crystal & space group & system & experimental value & method & remark & result \\
\hline
NaReO4 & I41/a & (112) surface, ending in O over O, O and O, from the bulk band edges & - & r2SCAN meta-GGA & - & conduction band minimum below the vacuum level 4.30 eV \\
RbAsO2 & Pbcm & at 300 K & - & r2SCAN meta-GGA & - & lattice contribution to the thermal conductivity 2.3 W/m·K; lattice thermal conductivity κ_pure of isotopically pure material 2.4 W/m·K; κ_lat (grain size 100 nm) 1.9 W/m·K; thermal diffusivity α (lattice only) 1.4 mm²/s; heat capacity at constant volume (Cv) 1.73 MJ/(m³ K); mode-heat-capacity-weighted average anharmonic linewidth as a percentage of frequency 3.8 \\
Cd1 Cs4 Sn2 Zn1 & C2/m, monoclinic & - & - & SG4 & - & mean atomic volume 43.2 Å^3/atom \\
Ba1 Ni1 O6 Pu1 & P2_1/c, monoclinic & - & - & r2SCAN+U & - & electron effective mass at 2° from the normal to the bc plane 2.2 mₑ; me* along b 8.7 mₑ; electron mass 2° off the c-axis 41 mₑ \\
O6 Pd2 Pt1 Zn1 & Cmmm, orthorhombic & - & - & r2SCAN + spin-orbit coupling & The undoped crystal's own electrons and holes change the coefficient by 10 μV/K or more up to 10²⁰ per cm³ at 300 K, up to 10²¹ at 600 K and up to 10²¹ at 900 K, and the second set's often at heavier doping and lower temperature too. Those values hang on the overlap, and on giving electrons and holes the same relaxation time. r2SCAN can close a real gap & intrinsic Saa(300 K) -152 μV/K; intrinsic Saa(600 K) -198 μV/K; intrinsic Saa(900 K) -214 μV/K; intrinsic Sbb(300 K) -160 μV/K; intrinsic Sbb(600 K) -175 μV/K; intrinsic Sbb(900 K) -199 μV/K \\
rhombohedral Bi2Se3 & R-3m & - & - & r2SCAN + spin-orbit coupling & The undoped crystal's own electrons and holes change the coefficient by 10 μV/K or more up to 10¹⁸ per cm³ at 300 K, up to 10¹⁹ at 600 K and up to 10²⁰ at 900 K, and the second set's often at heavier doping and lower temperature too. Those values, of which some even have their sign reversed, hang on the gap, and on giving electrons and holes the same relaxation time. r2SCAN usually makes a gap too narrow. HSE06 gives these bands a gap of 0.09 eV & undoped Seebeck coefficient at room temperature -67 μV/K \\
Ag1 Cl5 Fe1 K1 & C2/c, monoclinic & - & - & r2SCAN+U+rVV10 & - & energy above hull (E_hull) 35 meV atom⁻¹; volumetric mass density 2.90 g/cm^3 \\
KCN & Pmmn & electrons & - & HSE06 + spin-orbit coupling & - & thermopower S with 1e+18 carriers/cm³ at room temperature -545 μV/K; thermopower S with 1e+19 carriers/cm³ at room temperature -349 μV/K; thermopower S with 1e+20 carriers/cm³ at room temperature -167 μV/K; thermopower S with 1e+21 carriers/cm³ at room temperature -74 μV/K \\
aluminum tantalate & I4_1md, tetragonal & - & - & r2SCAN meta-GGA & - & computed electronic band gap Eg in the nonpolar reference state 4.31 eV \\
CaYbH2Cl2 & P4mm & - & - & r2SCAN meta-GGA & - & maximum phonon wavenumber 1122 cm^-1; zone-center wavenumber νLO of the highest longitudinal mode 1119 cm^-1; average phonon frequency ⟨ω⟩ 420 cm^-1; Debye temperature from the mean phonon frequency 806 K; largest gap in the vibrational density of states (VDOS) 561 cm^-1; zero-point energy (ZPE) 78.1 meV atom⁻¹ \\
α-quartz germanium dioxide & - & fluorine-on-oxygen substitution complexed with a hafnium-on-germanium substitution & - & PBE0 & F_O–Hf_Ge(-1) has rearranged away from the named sites & binding energy Eb for (F_O-Hf_Ge)^1- from F_O^1- + Hf_Ge^0 (energy released on pairing) 0.46 eV \\
Li1 Na3 Pu3 S8 & R-3m, rhombohedral & - & - & r2SCAN meta-GGA & - & CBM effective mass 23.00 mₑ \\
Cu1 Sb1 Se3 Tl1 & P2_1/m, monoclinic & - & - & r2SCAN+rVV10 & - & ε′(633 nm) 15; ε2 at 633 nm 9.1 \\
TlCu2O2(SeO4)2 & C2/m & - & - & r2SCAN meta-GGA & - & elastic constant C46 2.2 GPa \\
CaFe4O6 & Cmcm & - & - & r2SCAN+U & - & max. atomic-sphere spin moment ms 3.87 μB; energy of the lowest competing magnetic order relative to the lowest altermagnetic order -33 meV per magnetic atom \\
Ga3 O1 Zr5 & P6_3/mcm, hexagonal & - & - & r2SCAN meta-GGA & - & resistivity at room temperature with current parallel to a 180 micro-ohm cm; ρc(300 K) 94 micro-ohm cm \\
La3Ir2Cu4 & C2/m & - & - & r2SCAN meta-GGA & - & R at λ = 450 nm 54 %; R at λ = 550 nm 56 %; R at λ = 633 nm 55 %; R at λ = 650 nm 55 % \\
Ni2 Pr1 Si2 & I4/mmm, tetragonal & - & - & r2SCAN meta-GGA & - & average Bader volume per Pr atom 18.6 Å^3; average Bader volume per Ni atom 14.0 Å^3; average Bader volume per Si atom 16.3 Å^3 \\
Be1 Cd4 Se5 & I-4, tetragonal & (210) slab, terminated by Se over Cd4BeSe3, from the bulk band edges & - & r2SCAN+rVV10 & - & conduction band minimum below the vacuum level 4.56 eV \\
F6 Fe1 Ni1 Rb1 & P312, trigonal & - & - & r2SCAN+U & - & Nv at room temperature 2.8e+21 per cm³; separation of the two highest valence bands in the VBM spin channel 0.00 eV; magnitude of the VBM offset between spin channels 0.16 eV \\
ceria (CeO2) & - & - & C44 60 GPa (Brillouin scattering) & vdW-DF3-opt2 & - & elastic stiffness constant C33 342 GPa; elastic stiffness constant C44 57.4 GPa; elastic stiffness constant C66 57.4 GPa \\
RhSbTe & P213 & - & - & r2SCAN meta-GGA & - & B0 113 GPa \\
TaRh3Al2 & P4/mmm & - & - & r2SCAN meta-GGA & - & λ 0.32; percentage of the electron-phonon coupling constant λ from the three lowest branches 72 %; Tc 0.00 K; anisotropic superconducting transition temperature 1.1 K; phonon-enhanced Sommerfeld coefficient 5.5 mJ/(K² mol of formula units); N(EF) for both spins 0.30 per eV per atom \\
Ga1 O1 Sc3 & P6_3/mmc, hexagonal & (10-10) slab, film thickness 21.0 Å & - & r2SCAN meta-GGA & - & mean nearest-neighbour (NN) spacing 2.361 angstrom; z_max − z_min of the slab's atomic positions 19.53 angstrom; minimum nearest-neighbour distance 2.188 angstrom \\